FeSe (P4/nmm, 4 atoms per cell, 295 K, powder X-ray diffraction) | measured | cell volume 78.77 Å³
PbO2 (plattnerite (tetragonal, C4), P42/mnm, Z = 2) | measured | cell volume 83.22 Å³
K2CuF4 (Cmce, Z = 4, diffraction) | measured | cell volume 443.9 Å³
TiS2 (CdI2 type, P-3m1, 3 atoms per cell) | measured | cell volume 57.1 Å³
BaMn2O3 (Immm, 12 atoms per cell, diffraction) | measured | cell volume 170.8 Å³
Na2Ti2Sb2O (I4/mmm, 14 atoms per cell, diffraction) | measured | cell volume 285.6 Å³
KAgCO3 (Ibca, Z = 8, 293 K, diffraction) | measured | cell volume 699.9 Å³
Ca (γ, hcp, P63/mmc, 2 atoms per cell, 733 K) | measured | cell volume 90.03 Å³
H4CN2O (P-421m, 16 atoms per cell, 123 K, diffraction) | measured | cell volume 146.2 Å³
C10H9N2O2 (P-1, Z = 2, 296 K, diffraction) | measured | cell volume 438.1 Å³
SiC (6H, P63mc, 12 atoms per cell) | measured | cell volume 123.3 Å³
YAl2 (Fd-3m, 24 atoms per cell, powder XRD) | measured | cell volume 486.1 Å³
Be13Mg (cF112, Fm-3c, Z = 8) | measured | cell volume 1052 Å³
ZrSiO4 (zircon, I41/amd, 24 atoms per cell, synthetic) | measured | cell volume 260.8 Å³
Nb3Al2N (β-Mn type (A13), P4132, Z = 4, approximate value, nonstoichiometric nitride) | measured | cell volume 347.6 Å³
C12H6Cl2N2OS4 (P-1, Z = 2, 293 K, diffraction) | measured | cell volume 716 Å³
Mg2GeO4 (Pnma, 28 atoms per cell) | measured | cell volume 305.4 Å³
Cu3P (P63cm, Z = 6, diffraction) | measured | cell volume 299.6 Å³
H7C6NO3 (P21/m, Z = 2, 200 K, diffraction) | measured | cell volume 324.4 Å³
Ta3VS6 (P6322, 20 atoms per cell, single crystal, single-crystal X-ray diffraction) | measured | cell volume 346.6 Å³
HfO2 (P21/c, Z = 4, diffraction) | measured | cell volume 138.3 Å³
VMg2O4 (inverse spinel, Fd-3m, 56 atoms per cell) | measured | cell volume 590.6 Å³
C9H8NO3 (P-1, Z = 2, 100 K, diffraction) | measured | cell volume 407.2 Å³
ScP (Fm-3m, Z = 4, diffraction) | measured | cell volume 149.9 Å³
V3B2 (D5a, tetragonal, P4/mbm, Z = 2) | measured | cell volume 100.1 Å³
AgGaSe2 (chalcopyrite, I-42d, Z = 4) | measured | cell volume 387.1 Å³
Na2TiSi4H4O13 (P4212, 48 atoms per cell, 293 K, diffraction) | measured | cell volume 582.3 Å³
MoAl12 (body-centred cubic, Im-3, 26 atoms per cell) | measured | cell volume 434.7 Å³
Ba2YIrO6 (cubic ordered double perovskite, Fm-3m, 40 atoms per cell, 300 K, neutron powder diffraction) | measured | cell volume 582.6 Å³
SiO2 (α-quartz, P3221, 9 atoms per cell) | measured | cell volume 113 Å³
CeGa6 (PuGa6 type, P4/nbm, 14 atoms per cell, X-ray diffraction) | measured | cell volume 281 Å³
K2GeF6 (hexagonal, Rb2MnF6 type, P63mc, Z = 2) | measured | cell volume 261.7 Å³